DFT (r2SCAN) predicts that LuSbSe [I4/mmm] has a C44 of 29.27 GPa, a polycrystalline Poisson's ratio ν (Hill average) of 0.284, a v_L (polycrystal) of 3.881 km/s, a transverse wave speed c_T in a polycrystalline solid of 2.133 km/s and an elastic Debye temperature θ_D of 244.0 K.
MACE-MPA-0 (machine-learned potential) gives BaSrCd2 [R3m, #160] a C44 of 8.93 GPa, a polycrystalline Poisson's ratio ν (Hill average) of 0.264, a v_L (polycrystal) of 2.449 km/s, a transverse wave speed c_T in a polycrystalline solid of 1.386 km/s and an elastic Debye temperature θ_D of 131.0 K.
Stillinger-Weber (force field) gives Cd7Se3Te4 [R3m, #160] a C44 of 21.69 GPa, a polycrystalline Poisson's ratio ν (Hill average) of 0.284, a v_L (polycrystal) of 3.663 km/s, a transverse wave speed c_T in a polycrystalline solid of 2.010 km/s and an elastic Debye temperature θ_D of 212.0 K.
MACE-MPA-0 (machine-learned potential) predicts that Mg2Hf4CN [P-3m1, #164] has a C44 of 23.59 GPa, a polycrystalline Poisson's ratio ν (Hill average) of 0.346, a v_L (polycrystal) of 3.701 km/s, a transverse wave speed c_T in a polycrystalline solid of 1.794 km/s and an elastic Debye temperature θ_D of 231.0 K.
PET-MAD-S 1.6 (machine-learned potential) predicts that MgScS2 [R-3m, #166] has a C44 of 64.50 GPa, a polycrystalline Poisson's ratio ν (Hill average) of 0.263, a v_L (polycrystal) of 7.248 km/s, a transverse wave speed c_T in a polycrystalline solid of 4.110 km/s and an elastic Debye temperature θ_D of 521.8 K.
GFN1-xTB (tight binding) gives Ga3BP4 [R3m, #160] a C44 of 39.01 GPa, a polycrystalline Poisson's ratio ν (Hill average) of 0.291, an empirical Vickers hardness estimate of 6.067 GPa, a v_L (polycrystal) of 6.178 km/s, a transverse wave speed c_T in a polycrystalline solid of 3.352 km/s and an elastic Debye temperature θ_D of 410.5 K.
MACE-MPA-0 (machine-learned potential) predicts that Sc2In3YP6 [P3m1, #156] has a C44 of 27.54 GPa, a polycrystalline Poisson's ratio ν (Hill average) of 0.321, a v_L (polycrystal) of 5.287 km/s, a transverse wave speed c_T in a polycrystalline solid of 2.716 km/s and an elastic Debye temperature θ_D of 329.4 K.
MACE-MPA-0 (machine-learned potential) predicts that MnNi5Al4 [P4/mmm, #123] has a C44 of 114.3 GPa and a polycrystalline Poisson's ratio ν (Hill average) of 0.327.
MACE-MPA-0 (machine-learned potential) predicts that MnAl6Ge2 [P-62m, #189] has a C44 of 24.46 GPa, a polycrystalline Poisson's ratio ν (Hill average) of 0.377, a v_L (polycrystal) of 5.064 km/s, a transverse wave speed c_T in a polycrystalline solid of 2.252 km/s and an elastic Debye temperature θ_D of 301.1 K.
PET-MAD-S 1.6 (machine-learned potential) gives Ti5MoC3N3 [P3m1] a C44 of 184.9 GPa, a polycrystalline Poisson's ratio ν (Hill average) of 0.252, a v_L (polycrystal) of 9.180 km/s, a transverse wave speed c_T in a polycrystalline solid of 5.289 km/s and an elastic Debye temperature θ_D of 813.8 K.
PET-OMat-S (machine-learned potential) gives CaLa2Ru [P4/mmm, #123] a C44 of 10.16 GPa, a polycrystalline Poisson's ratio ν (Hill average) of 0.369, a v_L (polycrystal) of 2.879 km/s, a transverse wave speed c_T in a polycrystalline solid of 1.313 km/s and an elastic Debye temperature θ_D of 138.3 K.
GFN1-xTB (tight binding) predicts that Nb8Au [I4/mmm, #139] has a C44 of 58.51 GPa, a polycrystalline Poisson's ratio ν (Hill average) of 0.350, a v_L (polycrystal) of 4.092 km/s, a transverse wave speed c_T in a polycrystalline solid of 1.964 km/s and an elastic Debye temperature θ_D of 250.6 K.
optB88-vdW predicts that half-Heusler HfPtGe [F-43m] has a C44 of 76.94 GPa, a polycrystalline Poisson's ratio ν (Hill average) of 0.317, a v_L (polycrystal) of 4.295 km/s, a transverse wave speed c_T in a polycrystalline solid of 2.222 km/s and an elastic Debye temperature θ_D of 274.2 K.
SevenNet-l3i5+D3(BJ) (machine-learned potential) predicts that TiSn3S8 [P3m1, #156] has a C44 of 8.38 GPa and a polycrystalline Poisson's ratio ν (Hill average) of 0.277.
SevenNet-0 (machine-learned potential) predicts that SrAu3Ga [P4/nmm] has a C44 of 18.13 GPa, a polycrystalline Poisson's ratio ν (Hill average) of 0.404, a v_L (polycrystal) of 2.587 km/s, a transverse wave speed c_T in a polycrystalline solid of 1.037 km/s and an elastic Debye temperature θ_D of 122.9 K.
PET-OMat-S (machine-learned potential) predicts that PtPbF6 [R-3, #148] has a C44 of 19.81 GPa, a polycrystalline Poisson's ratio ν (Hill average) of 0.177, a v_L (polycrystal) of 2.019 km/s, a transverse wave speed c_T in a polycrystalline solid of 1.264 km/s and an elastic Debye temperature θ_D of 160.7 K.
PET-OMat-S (machine-learned potential) gives silver indium diselenide [R-3m, #166] a C44 of 9.72 GPa, a polycrystalline Poisson's ratio ν (Hill average) of 0.373, a v_L (polycrystal) of 3.473 km/s, a transverse wave speed c_T in a polycrystalline solid of 1.565 km/s and an elastic Debye temperature θ_D of 184.7 K. As measured, AgInSe2 (I-42d) has a longitudinal speed of sound of 3.3 km/s (by ultrasonic resonance interference, on a polycrystal). As measured, AgInSe2 (chalcopyrite, I-42d) has a Debye temperature of 138 K (single crystal). As measured, AgInSe2 (tetragonal chalcopyrite, I-42d) has a transverse speed of sound of 1.515 km/s (ceramic, ultrasonic resonance interference).
DFT (LDA) gives Sr2CdH6 [Fm-3m, #225] a C44 of 35.90 GPa, a polycrystalline Poisson's ratio ν (Hill average) of 0.220, a v_L (polycrystal) of 4.536 km/s, a transverse wave speed c_T in a polycrystalline solid of 2.717 km/s and an elastic Debye temperature θ_D of 391.9 K.
PET-OMat-S (machine-learned potential) predicts that ZrPtSi2 [R-3m] has a C44 of 60.05 GPa, a polycrystalline Poisson's ratio ν (Hill average) of 0.338, a v_L (polycrystal) of 5.010 km/s, a transverse wave speed c_T in a polycrystalline solid of 2.481 km/s and an elastic Debye temperature θ_D of 324.4 K.
EAM (force field) predicts that ZrPt2Cu [I4/mmm, #139] (remark: doubtful: it relaxed to a cell whose proportions differ from the given one's by over 8%) has a C44 of 43.55 GPa and a polycrystalline Poisson's ratio ν (Hill average) of 0.410.
Stillinger-Weber (force field) predicts that Cd8SeTe7 [P-42m] has a C44 of 24.60 GPa, a polycrystalline Poisson's ratio ν (Hill average) of 0.294, a v_L (polycrystal) of 3.499 km/s, a transverse wave speed c_T in a polycrystalline solid of 1.890 km/s and an elastic Debye temperature θ_D of 195.5 K.
PET-OMat-S (machine-learned potential) gives ZrNiSi [P-62m, #189] a C44 of 115.9 GPa, a polycrystalline Poisson's ratio ν (Hill average) of 0.304, a v_L (polycrystal) of 6.072 km/s, a transverse wave speed c_T in a polycrystalline solid of 3.222 km/s and an elastic Debye temperature θ_D of 434.1 K.
PET-OMat-S (machine-learned potential) gives YSc2Pd3 [P4/mmm, #123] a C44 of 34.42 GPa, a polycrystalline Poisson's ratio ν (Hill average) of 0.354, a v_L (polycrystal) of 4.501 km/s, a transverse wave speed c_T in a polycrystalline solid of 2.141 km/s and an elastic Debye temperature θ_D of 267.0 K.
PET-MAD-S 1.6 (machine-learned potential) predicts that Al2BP2As [P3m1, #156] has a C44 of 54.10 GPa, a polycrystalline Poisson's ratio ν (Hill average) of 0.234, an empirical Vickers hardness estimate of 9.099 GPa, a v_L (polycrystal) of 7.551 km/s, a transverse wave speed c_T in a polycrystalline solid of 4.447 km/s and an elastic Debye temperature θ_D of 556.6 K.